crystal, space group, system, functional, remark, result, experiment
TiMn2Al5, I4/mmm, -, r2SCAN, -, Mn–Al nearest-neighbor distance 2.57 Å; Ti–Al nearest-neighbor distance 2.75 Å, -
CrAu5, Cmmm, -, r2SCAN+rVV10, -, N(E) within ~0.4 eV of E_F 0.331 states/eV per atom; maximum site-projected spin moment 3.915 Bohr magnetons, -
MnPt5Cu4, Pmma, -, r2SCAN, -, mean Bader effective charge Q_B of Mn 1.04 e; mean Bader effective charge Q_B of Pt -0.52 e; mean Bader effective charge Q_B of Cu 0.39 e, -
ScNi4Pd, F-43m, -, r2SCAN, -, B_0 179 GPa, -
rock-salt YbTe, -, -, LAK, -, B_0 40 GPa, "bulk modulus 46 GPa (powder, high-pressure X-ray diffraction)"
Ca2Bi, I4/mmm, at T = 600 K, r2SCAN+rVV10, -, cutoff frequency for 50% of the phonon heat transport in 100 nm grains 49 1/cm; cutoff frequency for 90% of the phonon heat transport in 100 nm grains 191 1/cm, -
TiPd2Au6, C2/m, -, r2SCAN, -, reflectivity at 450 nm 64 %; reflectivity at 550 nm 70 %; reflectivity at 633 nm 67 %; reflectivity at 650 nm 67 %, -
C5H7N3O2, P2_1/c, -, r2SCAN+rVV10, -, distance to the convex hull 284 meV/atom; cohesion energy 4.63 eV per atom; mass density 1.53 g/cm³, -
Ti0.5Hf0.33Al0.17O1.915 glass, -, -, r2SCAN+rVV10, a learned potential made the glass, Cahill-Pohl minimum thermal conductivity at room temperature 1.1 W/(m K); high-temperature amorphous limit of thermal conductivity (Cahill–Pohl) 1.3 W/(m K); longitudinal sound velocity v_l 5.87 km s⁻¹; v_T 3.07 km s⁻¹, -
"FeCo(110)/KZnF3(100), lattice match 2", -, -, r2SCAN+rVV10, this method failed a lab check: work of separation, W_sep 1.16 J/m², -
3C-GaP, -, cadmium-for-gallium substitution adjacent to an oxygen-for-phosphorus substitution (Cd_Ga–O_P), HSE06, shallow levels aren't counted, most positive stable charge state 0 e; lowest stable net charge -2 e, -
Ba2SnS4, P2_1/c, -, r2SCAN+rVV10, -, mean vibrational wavenumber of the Ba sublattice 80 1/cm; mean vibrational wavenumber of the Sn sublattice 152 1/cm; mean vibrational wavenumber of the S sublattice 209 1/cm, -
GdIn3, Pm-3m, -, r2SCAN, -, enthalpy of formation -0.5 eV per atom, -
TaNb6In, Pm-3, -, r2SCAN, "metallic, and in good metals electrons carry most of the heat", Wiedemann–Franz estimate of κ_e at room temperature 12 W/(m K); ratio of bulk to shear moduli (K/G) 2.48; speed of sound (longitudinal) 5.28 km s⁻¹; transverse speed of sound 2.70 km s⁻¹; average sound speed v_avg 3.03 km s⁻¹; T_Debye 341 K; minimum lattice thermal conductivity 0.85 W/(m K), -
FeSbO2F2, C2/c, at T = 600 K, r2SCAN+U, -, lattice thermal conductivity κ_L of an individual 100 nm crystallite along the a axis 3.4 W/(m K); grain-interior phonon thermal conductivity parallel to b at 100 nm grain size 1.9 W/(m K); κ_L along c in a single 100 nm grain 2.8 W/(m K), -
Sc6Mg2O, Fm-3m, -, r2SCAN, -, average interband contribution to Im(ε) in the 800–2500 nm range 37, -
C10H14O4Pt, P-1, under biaxial strain of +1% in the (001) plane, r2SCAN+rVV10, -, maximum first-shell bond length around platinum 1.987 Å; strain along the (001) plane normal -0.662 %, -
MgAu14Zn, P4/mmm, -, r2SCAN, -, Au–Au nearest-neighbor distance 2.86 Å; Au–Zn nearest-neighbor distance 2.86 Å; Mg–Au nearest-neighbor distance 2.87 Å, -
LiBaGaF6, P312, -, r2SCAN, -, (V_xx − V_yy)/V_zz at the Ga site 0.00; abs(C_Q) for Ga 0.958 MHz; max. NQR freq. (Ga) 0.479 MHz; zz component of the F electric-field-gradient tensor in its principal axis system 7.82 ×10²¹ V/m²; (V_xx − V_yy)/V_zz at the F site 0.10, -
Sr2Au4GaAl3, P-4m2, -, r2SCAN, -, ħω_p 4.96 eV; root-mean-square Fermi velocity 6.91 ×10⁵ m/s; λ × ρ_0 14.2 ×10⁻¹⁶ Ω m²; lowest plasma frequency ω_p 3.05 eV; plasma frequency along the direction where it is highest 5.67 eV; best-axis ρλ 10.9 ×10⁻¹⁶ Ω m², -
Y2AgF7, R-3m, -, r2SCAN, -, average on-site IFC (Ag) 46 N/m; average on-site IFC (Y) 246 N/m; average on-site IFC (F) 100 N/m, -
Mg8Ir2Pd, Immm, -, r2SCAN, "metallic, and in good metals electrons carry most of the heat", ratio of bulk to shear moduli (K/G) 3.10; speed of sound (longitudinal) 4.41 km s⁻¹; transverse speed of sound 2.09 km s⁻¹; average sound speed v_avg 2.35 km s⁻¹; T_Debye 268 K; minimum lattice thermal conductivity 0.70 W/(m K), -
Y3Au4Sn2Si2, Immm, -, r2SCAN, -, n(Sn 5p) per atom summed over filled states 3.2; band center ε_5p − E_F of occupied Sn states -3.35 eV; n(Si 3p) per atom summed over filled states 3.1; band center ε_3p − E_F of occupied Si states -3.71 eV, -
La8RuAg2C, P-1, -, r2SCAN, -, elastic stiffness constant C11 47.9 GPa; elastic stiffness constant C12 26.9 GPa; elastic stiffness constant C13 25.0 GPa; elastic stiffness constant C22 61.7 GPa; elastic stiffness constant C23 29.4 GPa; elastic stiffness constant C33 63.7 GPa, -
MgZr3Al, Cmcm, -, r2SCAN, "metallic, and in good metals electrons carry most of the heat", ratio of bulk to shear moduli (K/G) 2.68; speed of sound (longitudinal) 5.02 km s⁻¹; transverse speed of sound 2.51 km s⁻¹; average sound speed v_avg 2.81 km s⁻¹; T_Debye 301 K; minimum lattice thermal conductivity 0.72 W/(m K), -
C4H4Br4O4Pb3, Pbcn, -, r2SCAN+rVV10, -, n(C 2p) per atom summed over filled states 2.4; normalized first moment of the occupied C 2p projected density of states about the VBM -5.25 eV; n(O 2p) per atom summed over filled states 4.7; normalized first moment of the occupied O 2p projected density of states about the VBM -3.42 eV; n(Br 4p) per atom summed over filled states 5.4; normalized first moment of the occupied Br 4p projected density of states about the VBM -1.35 eV, -
PtNi2, Cmcm, -, r2SCAN-L, -, total magnetic moment per atom 0.6 μB/atom, -
amorphous Ge30S58.8Te11.2, -, -, r2SCAN+D3, a learned potential made the glass, energy of formation -0.218 eV per atom, -
BaCa2Ga4, Immm, -, SevenNet-0 (machine-learned potential), -, lowest optical phonon frequency at Γ (imaginary shown as negative) 49.13 1/cm, -
Zr3RhAu2Zn3, P-62m, -, r2SCAN, -, B_0 140 GPa, -
TlNBr, P2_1/c, -, HSE06, -, calculated E_g (direct) 3.80 eV; calculated band gap with SOC 3.48 eV; calculated SOC-corrected minimum direct gap 3.53 eV, -
Pt3Te2, R32, -, r2SCAN, -, elastic stiffness constant C11 179 GPa; elastic stiffness constant C12 106 GPa; elastic stiffness constant C13 77.2 GPa; elastic stiffness constant C33 183 GPa; elastic stiffness constant C44 31.5 GPa; elastic stiffness constant C14 0.9 GPa, -